DD-r2SCANH with spin-orbit coupling gives La2ZnPtO6 (P21/c) a calculated band gap of 3.60 eV.
DD-r2SCANH gives 4H-SiC a calculated band gap of 3.44 eV. In experiments on SiC (P63mc), the band gap is 3.3 eV (4H, indirect).
HSE06 predicts that InAl$_{2}$Ga$_{4}$P$_{4}$Sb$_{3}$ (Cm) has a calculated band gap of 0.82 eV.
HSE06 predicts that C$_{15}$H$_{16}$N$_{2}$O$_{3}$S (P$\bar{1}$) has a calculated band gap of 3.73 eV.
LDA gives Hf2PdIn (P4/mmm) (on the lattice of Hf2CuIn) a calculated band gap of 0.00 eV.
HSE06 predicts that Cs2H2FCl3 (Fmm2) (-2.4% uniaxial strain along [100]) has a calculated band gap of 6.22 eV.
r2SCAN+rVV10 predicts that PtMoS$_{4}$ (P6$_{3}$/mmc) has a calculated band gap of 0.31 eV.
HSE06 gives KNaTiO$_{3}$ (C2/c) a calculated band gap of 5.44 eV.
r2SCAN gives Ti$_{4}$Pd$_{2}$Pt$_{3}$ (C2/m) a calculated band gap of 0.00 eV.
r2SCAN gives ScMnCo (Cmcm) a calculated band gap of 0.00 eV.
HSE06 gives Na2HoIO6 (P21/c) (remark: 4f levels left out) a calculated band gap of 4.67 eV.
HSE06 gives Fe$_{3}$TeO$_{8}$ (P2) a calculated band gap of 1.17 eV.
GFN1-xTB (tight binding) predicts that Si (P2$_{1}$/m) (at a pressure of 2 GPa) has a calculated band gap of 0.33 eV. Experimentally, Si (phase not stated) at ambient pressure has a band gap of 1.12 eV (near room temperature).
GW (G0W0 from PBEsol) predicts that hexagonal LaH$_{3}$O$_{3}$(0001) (P6$_{3}$/m) (5.7 Å thin film) (remark: doubtful) has a calculated band gap of 6.63 eV.
DD-RSH-CAM predicts that Li$_{2}$PtH$_{6}$ (Fm$\bar{3}$m) (uniaxially strained by +2% along [110], zero transverse strain) has a calculated band gap of 4.65 eV.
DD-r2SCANH with spin-orbit coupling gives KSbP$_{2}$S$_{6}$ (P1) a calculated band gap of 3.47 eV. Experimentally, KSbP2S6 (P21) has an optical gap of 2.9 eV (give or take 0.1, at room temperature, by diffuse reflectance, on a powder).
r2SCAN+U gives MgVF$_{6}$ (C2/m) a calculated band gap of 1.39 eV.
HSEsol predicts that BaHfAs2O8 (C2/m) (at 8 GPa) has a calculated band gap of 5.89 eV.
HSE06+D3(BJ) gives Ca$_{2}$GeI$_{6}$ (R$\bar{3}$m) a calculated band gap of 2.66 eV.
r2SCAN predicts that BaRh$_{2}$In$_{2}$ (I4/mmm) has a calculated band gap of 0.00 eV.
PBEsol predicts that Ti2Al (Cmcm) has a calculated band gap of 0.00 eV.
HSE06 gives Li2ZnGe (P63/mmc) a calculated band gap of 0.00 eV.
HSE06 gives Cs$_{2}$PdAt$_{2}$Cl$_{4}$ (I4/mmm) a calculated band gap of 1.35 eV.
LDA predicts that ordered Si$_{0.5}$Ge$_{0.1}$Sn$_{0.4}$ (R3m) has a calculated band gap of 0.00 eV.